| compound | symmetry | case | theory | remark | result | measured |
|---|---|---|---|---|---|---|
| GaRhO$_3$ | R3c | no spin | r2SCAN+U | - | volume 10.2 Å³/atom | - |
| Eu4Bi2O | I4/mmm | - | r2SCAN+rVV10 | - | permittivity at 633 nm (ε1) 8.8; permittivity at 633 nm (ε2) 5.7 | - |
| WMo$_2$Se$_6$ | P$\bar{6}$m2 | - | r2SCAN+rVV10 | - | calculated least direct gap 1.38 eV; calculated band gap with spin-orbit coupling 1.02 eV | - |
| Ru$_2$Al$_3$ | I4/mmm | - | r²SCAN | - | resistivity at 300 K of a square wire 8 nm wide in r2SCAN, with any correction for spin-orbit coupling 15.5 μΩ cm; Drude lifetime of the electrons at 300 K in r2SCAN, with any correction for spin-orbit coupling 30.0 fs; phonon-limited resistivity at 77 K by Ziman's formula 0.91 μΩ cm; plasma energy in r2SCAN, with any correction for spin-orbit coupling 4.41 eV; rise of the phonon-limited resistivity with temperature at 300 K in r2SCAN, with any correction for spin-orbit coupling 0.397 % per K; ratio of the highest to the lowest resistivity by direction in r2SCAN, with any correction for spin-orbit coupling 3.31 | - |
| ordered Mg$_{0.5}$Zn$_{0.5}$Ni | I4/mmm | - | r²SCAN | - | electrons per atom (filled shells, Ni 3d) 9.1; band centre from the Fermi level (filled shells, Ni 3d) -1.71 eV; electrons per atom (filled shells, Zn 3d) 10; band centre from the Fermi level (filled shells, Zn 3d) -7.26 eV | - |
| Ta$_2$Cr | I4/mmm | - | r2SCAN+rVV10 | - | shear modulus 73 GPa; Young's modulus 197 GPa | - |
| RuV$_2$O$_7$ | Pa$\bar{3}$ | - | r2SCAN+rVV10 | - | formation energy -2.06 eV/atom | - |
| ErPtZn | Pnma | (001) surface, ending in Er over Pt | r²SCAN | - | work function 3.11 eV | - |
| Hf3CP2 | Immm | - | OFR2 | - | formation energy -1.17 eV/atom | - |
| TaRu$_5$ | P$\bar{6}$2m | - | GGA-PBEsol | - | lowest optical phonon at the zone centre (negative if imaginary) 138.1 cm⁻¹ | - |
| V4Fe2Si5 | Ibam | - | r²SCAN | - | rms displacement at 298 K (Si, a) 0.063 Å; rms displacement at 298 K (Si, b) 0.061 Å; rms displacement at 298 K (Si, c) 0.069 Å | - |
| SrCu$_2$O$_4$ | I4$_1$/a | strontium vacancy | HSE | - | transition level above valence band (0/-2) 1.26 eV; transition level below conduction band (0/-2) 1.05 eV | - |
| Rh$_4$Zn$_2$SnGe | P4/mmm | - | r²SCAN | - | quadrupole coupling size (Ge) 7.77 MHz; highest NQR line (Ge) 1.29 MHz | - |
| Sr$_8$ZnBi$_5$ | I$\bar{4}$ | - | r2SCAN+rVV10 | - | states at Fermi level with spin-orbit coupling 0.16 per eV per atom | - |
| GaB$_2$N$_2$Sb | Fmm2 | - | TASK | - | calculated band gap 0.00 eV | - |
| NbCoRuAl | F$\bar{4}$3m | - | r²SCAN | - | unscreened plasma energy of free electrons 2.86 eV; lowest plasmon 19.22 eV; sunlight absorbed by an opaque piece 49 %; daylight through a 10 nm film 19 %; mean interband ε2 from 800 to 2500 nm 21 | - |
| Ni8In2Se | P4/mmm | - | HSE | - | calculated band gap 0.00 eV | - |
| ordered Ga$_{0.75}$Al$_{0.25}$Sb | P$\bar{4}$3m | - | DD-RSH-CAM with spin-orbit coupling | - | calculated band gap 0.87 eV | - |
| K$_2$NbBrCl$_6$ | P1 | - | r²SCAN | - | r2SCAN gap without the coupling 1.07 eV | - |
| Pd$_2$In$_3$ | P$\bar{3}$m1 | - | HSE | - | lowest optical phonon at the zone centre (negative if imaginary) 89.20 cm⁻¹ | - |
| Sc3CuGa2 | P-3m1 | - | r²SCAN | - | volume 18.1 Å³/atom | - |
| Ho(CH$_3$ON)$_2$(HCO$_2$)$_3$ | C2 | - | r²SCAN | 4f levels left out | energy above hull 121 meV/atom; density 2.66 g/cm³ | - |
| Sr$_3$P$_2$ | I$\bar{4}$2d | - | AMSET without the carriers' screening of phonons (r2SCAN's bands fitted to HSE06's, with spin-orbit coupling) | - | share of polar phonons in the pure crystal's scattering of holes at 600 K 97 %; ratio of the best axis's peak power factor with holes at 600 K by AMSET to the worst axis's at that doping 4.9; peak power factor with holes at 600 K by AMSET along the best axis 4.6 μW/(cm K²); conductivity with 10¹⁹ holes per cm³ at 600 K by AMSET 8 S/cm; mobility with 10¹⁹ holes per cm³ at 600 K by AMSET 5 cm²/(V s) | - |
| La$_2$Pd$_2$AsPO$_2$ | P4mm | at 600 K | r²SCAN | - | median speed (heat carriers along the worst direction) 2.0 km/s; median lifetime (heat carriers along the worst direction) 9.9 ps | - |
| AgAlTe2 | Pmn21 | - | GW (G₀W₀@r2SCAN) | - | quasiparticle weight at valence top 0.75; quasiparticle weight at conduction bottom 0.77 | - |
| Ag2ZnIn2S5 | Cm | - | r²SCAN | signs depend on the cell's orientation | piezoelectric stress coefficient (e11) 0.21 C/m²; piezoelectric stress coefficient (e12) -0.02 C/m²; piezoelectric stress coefficient (e13) -0.12 C/m²; piezoelectric stress coefficient (e15) -0.24 C/m²; piezoelectric stress coefficient (e24) 0.22 C/m²; piezoelectric stress coefficient (e26) -0.04 C/m² | - |
| LiNb$_3$O$_8$ | Cmcm | nickel replacing lithium, in the growth that favours it most | r2SCAN with HSE06 band edges | further charges may be stable | formation energy with Fermi level at valence band top (charge +3) -4.34 eV; formation energy with Fermi level at valence band top (charge +2) -3.68 eV; formation energy with Fermi level at valence band top (charge +1) -2.42 eV; formation energy with Fermi level at valence band top (charge 0) 0.90 eV; formation energy with Fermi level at valence band top (charge -1) 5.74 eV | - |
| C14 YOs$_2$ | P6$_3$/mmc | - | r²SCAN | metallic, and in good metals electrons carry most of the heat | bulk over shear modulus 4.47; longitudinal sound speed 4.48 km/s; transverse sound speed 1.86 km/s; mean sound speed 2.10 km/s; Debye temperature 240 K; minimum lattice thermal conductivity 0.67 W/(m K) | Debye temperature 291 K (hexagonal Laves C14, MgZn2-type, calorimetric, low-temperature heat capacity) |
| NbAu$_3$ | Pmmn | - | HSE | - | elastic Debye temperature 260.5 K | - |
| a-MgO on 3C-SiC | - | - | dielectric-dependent PBE0 | a learned potential made the glass; this method failed its lab check | calculated insulator gap 5.660 eV | - |
| diamond-cubic Ge | Fd$\bar{3}$m | substitutional carbon atom next to a substitutional phosphorus atom | HSE | - | binding energy (positive if they attract) (Fermi level at the valence band's top) -0.46 eV; binding energy (positive if they attract) (Fermi level at mid-gap) -0.46 eV; binding energy (positive if they attract) (Fermi level at the conduction band's bottom) 0.06 eV; binding energy (positive if they attract) (between neutral defects) -0.13 eV | - |
| NbSeCl$_3$ | P2/c | niobium vacancy | r2SCAN+rVV10 with HSE06 band edges | - | unpaired electrons (charge 0) 1; unpaired electrons (charge -1) 0.00; unpaired electrons (charge -2) 1 | - |